Calculated properties

Compound  Symmetry  Case  experiment  Functional  Result
Ca₂Zn₁₆Al  R3m, no. 160  -  -  r2SCAN  formation enthalpy -0.2 eV/atom
Ni₇Rh₃  C2/m, no. 12  -  -  r2SCAN  volume scaling exponent of the magnetic moment 0.92; K 223 GPa
Nb₃O₇Cl  Pnma, no. 62  -  -  r2SCAN  electron effective mass 0.78 mₑ
molybdenum digermanide  Fddd, no. 70  -  MoGe2 (β, MoSi2 type, I4/mmm): density 8.91 g/cm³ (X-ray)  r2SCAN  crystallographic density D_x 8.723 g/cc; ⟨d_NN⟩ 2.573 angstrom; unit cell dimension a 4.785 angstrom; unit-cell edge length b 8.685 angstrom; c 8.839 angstrom; ⟨d_NN⟩ (Mo site, 10-fold coordination) 2.753 angstrom
KNiUS₃  Cmcm, no. 63  -  -  r2SCAN  current spin polarization 100 %
Sr2MgTeO6  C2/m  self-trapped electron  -  r2SCAN  polaron self-trapping energy 0.31 eV; level position below the CBM 1.88 eV; energy cost of the lattice distortion 1.57 eV
Ca₂InMoO₆  P2₁/c, no. 14  -  -  r2SCAN+U  critical temperature for antiferromagnetic order 8.3 K; mean-field critical temperature 11 K; asymptotic Curie temperature 0.30 K; width of the magnon spectrum 7.3 meV; maximum magnon velocity 2.2 km s⁻¹; lowest spin-wave speed c_min 1.3 km s⁻¹
strontium dioxide  I4/mmm, no. 139  -  -  r2SCAN  per cent change in a-axis length for a unit-cell volume change of 1 per cent 0.26; per cent change in c-axis length for a unit-cell volume change of 1 per cent 0.48
Eu₃Au  Pnma, no. 62  -  -  r2SCAN  volume 34 Å³ per atom
Sr₂Zr₃O₈  C2/m, no. 12  -  -  r2SCAN  volume 15 Å³ per atom
Sc₂Ru₁₂P₇  P6̄, no. 174  -  -  r2SCAN  shear modulus G 103 GPa; E-modulus 272 GPa; negative ratio of transverse to axial strain 0.31; crystallographic density D_x 8.68 g/cc; K 242 GPa; elastic anisotropy index Aᵁ 0.38
LaPtAl  C2/m, no. 12  on the lattice of LaNiAl  -  OFR2  near-Fermi-level density of states (DOS, window half-width ≈ 0.2 eV) 0.473 states/eV per atom
ZrAu₃  Pmmn, no. 59  -  -  r2SCAN  root-mean-square displacement of zirconium atoms along a at 298 K 0.075 angstrom; rms displacement of Zr along the b axis at 298 K 0.081 angstrom; rms displacement of Zr along c at 298 K 0.081 angstrom; root-mean-square displacement of gold atoms along a at 298 K 0.082 angstrom; rms displacement of Au along the b axis at 298 K 0.096 angstrom; rms displacement of Au along c at 298 K 0.080 angstrom
MgBi2  C2/m  -  -  r2SCAN+rVV10  Bi 6s contribution to N(E_F) in states per eV per Bi atom 0.019; Bi 6p contribution to N(E_F) in states per eV per Bi atom 0.52
CsDy₂Ag₃Te₅  Cmcm, no. 63  -  -  r2SCAN+rVV10  bulk elastic modulus 39 GPa
Hf₂NbFe  P4/mmm, no. 123  -  -  r2SCAN  abs. cross section per particle volume (small sphere in water, 400–700 nm) 15 μm²/μm³; abs. cross section per particle volume (small sphere in water, 700–1350 nm) 4.0 μm²/μm³
Sr₂NiPdAs₄  Amm2, no. 38  -  -  r2SCAN  single-crystal elastic constant C44 42.3 GPa; single-crystal elastic constant C55 26.5 GPa; single-crystal elastic constant C66 23.1 GPa
yttrium oxyselenide  P3̄m1, no. 164  -  -  AFQMC on cohesion (with the RPA's size correction)  cohesive energy from auxiliary-field quantum Monte Carlo 6.816 eV/atom; fraction of the cohesive energy due to electron correlation 28 %
CaV3O8  C2/m  (110) surface, 14.0 Å film  -  vdW-DF2  surface electron affinity 5.2 eV
Ca₆CuZn₅  Cmmm, no. 65  -  -  r2SCAN  width of the hyperbolic frequency range 0.00 eV; mean imaginary dielectric constant ε₂ due to interband transitions at wavelengths of 800 to 2500 nm 13
AcSbOSe2  P4/nmm  sheet, 2 layers  -  r2SCAN+rVV10  cleaving energy 0.5 J m-2
LiNi2As2  I4/mmm  -  -  rSCAN  near-Fermi-level density of states (DOS, window half-width ≈ 0.2 eV) 0.542 states/eV per atom
rutile-type silicon(IV) oxide  -  -  volume 7.75 Å³/atom (diffraction)  LDA  volume 8 Å³ per atom
ZnBe₂Se₂S  Imm2, no. 44  temperature: 300  -  Boltzmann equation in r2SCAN  κ_l,avg (300 K, phonon BTE, r2SCAN) 25.76 W/(m K); minimum over directions of the r2SCAN lattice thermal conductivity (LTC) at 300 K 22.9 W/(m K); max/min LTC anisotropy at 300 K (DFT-r2SCAN + BTE) 1.35; mean ratio of phonon line width to phonon frequency at 300 K (DFT-BTE, r2SCAN) 0.55 %; coherence fraction κ_C/(κ_P + κ_C) at 300 K from r2SCAN BTE calculations 0.36 %